Calculated properties

## Ag3Sb3Te2 [P4/mmm]
r2SCAN results
net magnetic moment μ: 0.00 μB/atom

## (110) Ir4PtAl5 surface [P4/mmm], 4.1 Å thick layer
PET-OMAD-S (machine-learned potential) results
surface formation energy: 1.95 J m-2

## PbNb5Se8 [C2/m]
r2SCAN results
average atomic basin volume of lead from Bader analysis: 26.4 Å^3
average atomic basin volume of niobium from Bader analysis: 14.5 Å^3
average atomic basin volume of selenium from Bader analysis: 24.7 Å^3

## Si3C2Ge [C222], pressure: 9 GPa
AM05 results
density of states within about 0.4 eV of the Fermi energy: 0.114 states/eV per atom

## Ba2MgF6 [I4/mmm]
PBEsol+D3 results
incompressibility: 70 GPa

## wolframite-type NiMoO4 [P2/c], Cu_{Ni} center, substitution level 1/4
TASK results
remark: not the ground state
calculated largest gap near EF: 0.761 eV
calculated gap between the highest occupied and lowest unoccupied levels: 0.208 eV
measured: undoped NiMoO4 (P2/c): band gap 1.7 eV (polycrystal, 295 K, optical reflectance edge)

## CaZnAsF [P4/nmm]
PBEsol results
arithmetic mean of the Voigt and Reuss shear moduli: 33.35 GPa
VRH Young's modulus: 85.45 GPa
elastic stiffness c11: 148.7 GPa
elastic stiffness c12: 24.43 GPa
elastic stiffness c13: 39.17 GPa

## Cs4HTeCl [I4mm]
r2SCAN+rVV10 results
distance to the convex hull: 83 meV atom⁻¹
crystal binding energy relative to isolated atoms: 2.56 eV per atom
ρ: 3.86 g/cm^3
formation enthalpy with spin-orbit coupling: -1.234 eV per atom

## Mn2TiS4 [Imma], at 300 K
r2SCAN results
median mean free path Λ of thermal energy carriers: 50 nm
median heat-carrier speed: 2.9 km/s
median phonon scattering time for heat-carrying modes: 13 ps

## film of cubic HfO2(110) on orthorhombic perovskite BaTiO3(010)
r2SCAN+rVV10 results
work of separation W_sep: 1.96 J m-2
minimum distance across the interface d_min: 1.92 Å
dipole-induced potential shift at the interface: 0.75 eV

## La2PdZn2 [C2/m]
PBEsol results
a-axis lattice constant: 6.756 Å
lattice parameter b: 9.633 Å
cell parameter along the c axis: 4.616 Å
ρ: 7.798 g/cm^3
mean nearest-neighbour (NN) spacing: 2.743 Å
average distance between La and its 15 nearest neighbours: 3.390 Å

## Pt3Ga7 [Im-3m]
r2SCAN results
elastic stiffness C11: 218 GPa
elastic stiffness C12: 84.0 GPa
elastic stiffness C44: 48.8 GPa

## Ni3Se2(10-11)/monoclinic Al2O3(100)
r2SCAN+rVV10 with HSE06 band edges results
remark: this method failed a lab check: a barrier's change between two metals on one substrate
Schottky barrier height for electrons: 3.33 eV
Schottky barrier height for holes: 3.31 eV

## Ba7Zr(BO3)6 [R-3], O vacancy, site 18f at 0.04 0.87 0.17
r2SCAN with HSE06 band edges results
(2+/+) CTL above the VBM: 2.84 eV
(2+/+) CTL below the CBM: 2.90 eV
(+/0) CTL above the VBM: 3.45 eV
(+/0) CTL below the CBM: 2.29 eV
(0/−) CTL above the VBM: 5.22 eV
(0/−) CTL below the CBM: 0.52 eV

## CsLiNpSe3 [Cmcm]
r2SCAN+rVV10 results
magnetization: 0.20 T

## Ta2TiN3 [Cm]
PET-OMAD-S (machine-learned potential) results
lowest optical phonon frequency at Γ (imaginary shown as negative): 156.2 cm-1

## PbFCl-type LaSeF
r2SCAN results
Vzz(F): 0.32 ×10²¹ V/m²
(Vxx − Vyy)/Vzz at the F site: 0.00

## film of FeNi(001) on ZnP2(001)
r2SCAN+rVV10 results
minimum distance across the interface d_min: 2.19 Å
dipole-induced potential shift at the interface: 0.41 eV

## trigonal Se [P3_121], Cl_{Se} center
r2SCAN+rVV10 with HSE06 band edges results
unpaired electron number in the q = +1 state: 0.00
unpaired electron number in the q = 0 state: 1
unpaired electron number in the q = -1 state: 0.00

## TlIn4Br5 [Immm]
r2SCAN+rVV10 results
hole effective mass along [010]: 0.30 m₀
a-axis hole effective mass: 0.34 m₀
effective hole mass along the crystallographic c axis: 0.48 m₀

## Na4GeO3 [Cc]
r2SCAN results
energy separation between the two highest valence bands: 0.59 eV

## Pb2P3O10 [Cm]
r2SCAN results
atomic volume: 13.3 Å³ per atom

## monoclinic Dy2O3 [C2/m], N on O's site, site 2a at 0 0 0
r2SCAN with HSE06 band edges results
remark: further charges may be stable
E_ZPL (electron capture, initial charge 0): 3.52 eV

## YInSe3 [P3m1]
r2SCAN+rVV10 results
hole effective mass mh* in the (001) plane: 0.75 m₀
effective hole mass along the crystallographic c axis: 4.2 m₀